Simulation summary

Q: What does DFT-PBEsol give for Ag2TlBiI4Br2 in P1, triclinic?
A: The volume is 36.7 Å^3/atom.

Experimentally, FeMoO4Cl (P4/nmm) has a volume of 16.24 Å³/atom (diffraction).
Q: What does r²SCAN+U+rVV10 give for FeMoO4Cl in P4/nmm?
A: The volume is 16.1 Å^3/atom.